## ZrAuIn in P63/mmc
DFT-r2SCAN results
volume: 20.5 Å³ per atom

## double perovskite La2NiIrO6
r²SCAN+U results
volume: 12.4 Å³ per atom

## In2SbTe in P4/mmm
r²SCAN+rVV10 results
volume: 28.5 Å³ per atom

## C13H13NO3S in P-1
r²SCAN+rVV10 results
volume: 9.4 Å³ per atom

## ScAgCr2O8 in I-4m2
DFT-HSE06 results
volume: 12.5 Å³ per atom

## AgCu2Al in Pmmn
r²SCAN+rVV10 results
volume: 13.4 Å³ per atom

## KS8 in I4/mmm
HISS results
volume: 31.0 Å³ per atom

## TaHf5O12 in C2/m
PET-OMat-S (machine-learned potential) results
volume: 12.6 Å³ per atom

## BaGa4Se7 in Pc
DFT-r2SCAN results
volume: 26.9 Å³ per atom
expt.: volume 26.01 Å³/atom (93 K, diffraction)

## Ba4NiAgO8 in Cmmm, +2% [100] uniaxial strain
DFT-r2SCAN results
volume: 15.5 Å³ per atom

## Ni4Cu3In3 in P2/m
DFT-PBEsol results
volume: 14.8 Å³ per atom

## RbHgF4 in C2/c
DFT-r2SCAN results
volume: 18.1 Å³ per atom